Calculated properties

## cubic Ir3Co [Pm-3m, cubic]
hybrid DFT (HSE06) results
remark: doubtful: a missing or small moment may come from starting with too little spin, or none
lowest zone-centre optic mode frequency (negative when imaginary): 114.2 cm^-1

## benitoite-type TlGe3TaO9, T = 300 K
DFT (r2SCAN) results
phonon frequency below which 50% of the heat is carried for a grain size of 100 nm: 124 cm^-1
phonon frequency below which 90% of the heat is carried for a grain size of 100 nm: 311 cm^-1

## triclinic K4(H3PO4)(HSO4)2(SO4) [P1, triclinic]
r2SCAN shifted to the HSE06 gap results
refractive index at 589 nm in a direction 39° from the a axis: 1.50
n at 589 nm along the indicatrix axis 42° from the crystallographic c axis: 1.52
589 nm refractive index along an indicatrix axis inclined at 55° to b: 1.53

## tetragonal CsRbAgCl7 [I-4m2, tetragonal]
DFT (r2SCAN) results
Γ-point frequency of the computational cell's topmost phonon branch: 352.7 cm^-1

## tetragonal La2YNi2B2N3 [I4/mmm, tetragonal]
DFT (r2SCAN) results
DOS at the Fermi level: 0.48 per eV per atom

## tetragonal SrPd2GaAl [I-4m2, tetragonal]
DFT-PBEsol results
lowest zone-centre optic mode frequency (negative when imaginary): 98.68 cm^-1

## scheelite-type PbWO4 [I41/a], +1% uniaxial strain along [001]
DFT (LDA) results
calculated band-gap energy: 3.29 eV
experiment: unstrained PbWO4 (I41/a): band gap = 4.7 eV (thermoluminescence and photocurrent)

## FeSe2F2 [Cmmm]
r2SCAN+rVV10 results
DOS at the Fermi level: 0.46 per eV per atom

## LiHg2I [Cmcm]
r2SCAN+rVV10 results
shortest Li–I bond length: 2.85 Å
minimum Hg–Hg interatomic distance: 2.97 Å

## a-N57.14Si42.86, Y-for-Si substitution (Y_Si), site-averaged
DFT (r2SCAN) results
remark: the same calculation in HSE06 failed its lab check in oxides; a learned potential made the glass
(0/−) charge transition level above the VBM: 0.34 eV

## FeSi-type OsSi [P213], at 600 K
DFT (r2SCAN) results
50% thermal conductivity accumulation frequency: 74 cm^-1
90% thermal conductivity accumulation frequency: 161 cm^-1

## monoclinic Ag2Al2TeSe3 [C2, monoclinic], (110) surface plane, top layer Te, then Al, from the bulk band edges
r2SCAN+rVV10 results
surface IP: 5.85 eV

## orthorhombic YRhPd4 [Cmmm, orthorhombic]
DFT (r2SCAN) results
imaginary part of the interband dielectric function at 0.5 eV: 74
imaginary part of the interband dielectric function at 0.75 eV: 45
imaginary part of the interband dielectric function at 1 eV: 47
imaginary part of the interband dielectric function at 1.25 eV: 33
imaginary part of the interband dielectric function at 1.5 eV: 28
imaginary part of the interband dielectric function at 2 eV: 19

## tetragonal SrPt3Ge [P4/nmm, tetragonal]
DFT (r2SCAN) results
unscreened plasma energy of the conduction electrons: 3.17 eV
smallest principal value of unscreened ħω_p: 2.74 eV
lowest plasmon frequency: 13.04 eV
plasmonic quality factor −ε_1/ε_2 at 633 nm: 0.16
solar absorptance α_s (opaque): 40 %
VLT (10 nm film): 20 %

## hexagonal BN(0001) on SrAu2O4(110)
r2SCAN+rVV10 results
interface separation energy: 0.489 J/m2
shortest distance across the interface: 1.50 Å
interfacial dipole shift: -0.0162 eV

## NaIF2 [P63/mmc]
DFT (r2SCAN) results
lowest zone-centre optic mode frequency (negative when imaginary): -67.02 cm^-1